{"compound": "Ca2Fe(PO4)2·2H2O", "space_group": "P-1", "method": "HSE06", "size of the largest magnetic moment inside any iron atomic sphere [Bohr magnetons]": 3.53}
{"compound": "strontium cobalt tantalum oxide (Sr3CoTa2O9)", "space_group": "P-3m1", "method": "HSE06", "size of the largest magnetic moment inside any cobalt atomic sphere [Bohr magnetons]": 2.63}
{"compound": "K5Np3O12", "space_group": "P-62m", "method": "HSE06", "size of the largest magnetic moment inside any neptunium atomic sphere [Bohr magnetons]": 0.61}
{"compound": "manganese tin fluoride (Mn2SnF6)", "space_group": "C2/m", "method": "HSE06", "size of the largest magnetic moment inside any manganese atomic sphere [Bohr magnetons]": 4.23}
{"compound": "calcium tantalum molybdenum oxide (Ca2TaMoO6)", "space_group": "C2/m", "method": "HSE06", "size of the largest magnetic moment inside any molybdenum atomic sphere [Bohr magnetons]": 1.65}
{"compound": "FeCm2SbO7", "space_group": "Imma", "method": "HSE06", "largest site-projected moment magnitude in the curium atomic spheres [Bohr magnetons]": 6.36, "size of the largest magnetic moment inside any iron atomic sphere [Bohr magnetons]": 4.08}
{"compound": "iron gold indium oxide (FeAu2InO6)", "space_group": "C2/c", "method": "HSE06", "size of the largest magnetic moment inside any iron atomic sphere [Bohr magnetons]": 4.04}
{"compound": "silver magnesium gallium sulfide (Ag2MgGaS4)", "space_group": "I-4", "method": "HSE06", "size of the largest magnetic moment inside any silver atomic sphere [Bohr magnetons]": 0.17, "size of the largest magnetic moment inside any sulfur atomic sphere [Bohr magnetons]": 0.12}
{"compound": "Ba2FeTeO6", "space_group": "I4/mmm", "method": "HSE06", "size of the largest magnetic moment inside any iron atomic sphere [Bohr magnetons]": 3.41}
{"compound": "cesium copper vanadium chloride (Cs2CuVCl6)", "space_group": "P-3m1", "method": "HSE06", "size of the largest magnetic moment inside any vanadium atomic sphere [Bohr magnetons]": 1.78}
{"compound": "lanthanum copper chromium oxide (LaCu3Cr4O12)", "space_group": "Im-3", "method": "HSE06", "size of the largest magnetic moment inside any chromium atomic sphere [Bohr magnetons]": 2.34, "experimental value": "ordered moment = 1.6 μB (for Cr, 5 K, neutron powder diffraction)"}
{"compound": "Cu3RhO6", "space_group": "R3", "method": "HSE06", "size of the largest magnetic moment inside any copper atomic sphere [Bohr magnetons]": 1.01, "size of the largest magnetic moment inside any oxygen atomic sphere [Bohr magnetons]": 0.17, "size of the largest magnetic moment inside any rhodium atomic sphere [Bohr magnetons]": 0.11}
{"compound": "magnesium vanadium fluoride (MgVF4)", "space_group": "Cmmm", "method": "HSE06", "size of the largest magnetic moment inside any vanadium atomic sphere [Bohr magnetons]": 2.29}
{"compound": "Ba3Cr2NpO9", "space_group": "P-3m1", "method": "HSE06", "size of the largest magnetic moment inside any chromium atomic sphere [Bohr magnetons]": 2.43, "size of the largest magnetic moment inside any neptunium atomic sphere [Bohr magnetons]": 1.00}
{"compound": "promethium technetium oxide (Pm6TcO12)", "space_group": "R-3", "method": "HSE06", "remark": "4f moments left out", "size of the largest magnetic moment inside any technetium atomic sphere [Bohr magnetons]": 0.58}
{"compound": "Mn6OF11", "space_group": "Cm", "method": "HSE06", "size of the largest magnetic moment inside any manganese atomic sphere [Bohr magnetons]": 4.27}
{"compound": "zinc cobalt iron oxide (ZnCoFe4O8)", "space_group": "F-43m", "method": "HSE06", "size of the largest magnetic moment inside any iron atomic sphere [Bohr magnetons]": 4.05, "size of the largest magnetic moment inside any cobalt atomic sphere [Bohr magnetons]": 2.46, "size of the largest magnetic moment inside any oxygen atomic sphere [Bohr magnetons]": 0.30}
{"compound": "sodium lithium vanadium fluoride (Na2LiVF6)", "space_group": "P2_1/c", "method": "HSE06", "size of the largest magnetic moment inside any vanadium atomic sphere [Bohr magnetons]": 1.54}
{"compound": "C4H16Cl2CuN4O8", "space_group": "P-1", "method": "HSE06", "size of the largest magnetic moment inside any copper atomic sphere [Bohr magnetons]": 0.69}
{"compound": "Li2NiMn(PO4)2", "space_group": "P21/m", "method": "HSE06", "size of the largest magnetic moment inside any manganese atomic sphere [Bohr magnetons]": 4.24, "size of the largest magnetic moment inside any nickel atomic sphere [Bohr magnetons]": 1.74}
{"compound": "CrO(PO4)", "space_group": "P-1", "method": "HSE06", "size of the largest magnetic moment inside any chromium atomic sphere [Bohr magnetons]": 1.71}
{"compound": "strontium nickel chromium oxide (SrNiCr2O8)", "space_group": "R-3", "method": "HSE06", "size of the largest magnetic moment inside any nickel atomic sphere [Bohr magnetons]": 1.70}
{"compound": "actinium gallium silicide (Ac3GaSi3)", "space_group": "Imm2", "method": "HSE06", "size of the largest magnetic moment inside any actinium atomic sphere [Bohr magnetons]": 0.13}
{"compound": "Cs2CuCl4", "space_group": "Pnma", "method": "HSE06", "size of the largest magnetic moment inside any copper atomic sphere [Bohr magnetons]": 0.67}
{"compound": "lithium chromium chloride (LiCrCl4)", "space_group": "Imma", "method": "HSE06", "size of the largest magnetic moment inside any chromium atomic sphere [Bohr magnetons]": 2.76}
{"compound": "CaCu3Ga2Ta2O12", "space_group": "Pn-3", "method": "HSE06", "size of the largest magnetic moment inside any copper atomic sphere [Bohr magnetons]": 0.74}
{"compound": "C8H8CuN6O4", "space_group": "P2_1/c", "method": "HSE06", "size of the largest magnetic moment inside any copper atomic sphere [Bohr magnetons]": 0.68}
{"compound": "RuSbO4", "space_group": "I4_1md", "method": "HSE06", "size of the largest magnetic moment inside any ruthenium atomic sphere [Bohr magnetons]": 0.62}
{"compound": "U3O7F", "space_group": "Amm2", "method": "HSE06", "size of the largest magnetic moment inside any uranium atomic sphere [Bohr magnetons]": 0.87}
{"compound": "Ba4GdCo3O12", "space_group": "Cm", "method": "HSE06", "size of the largest magnetic moment inside any gadolinium atomic sphere [Bohr magnetons]": 6.80, "size of the largest magnetic moment inside any cobalt atomic sphere [Bohr magnetons]": 1.65, "size of the largest magnetic moment inside any oxygen atomic sphere [Bohr magnetons]": 0.12}
{"compound": "MnGe(SO4)3", "space_group": "R3c", "method": "HSE06", "size of the largest magnetic moment inside any manganese atomic sphere [Bohr magnetons]": 4.28}
{"compound": "RbVF3", "space_group": "Pm-3m", "method": "HSE06", "size of the largest magnetic moment inside any vanadium atomic sphere [Bohr magnetons]": 2.29}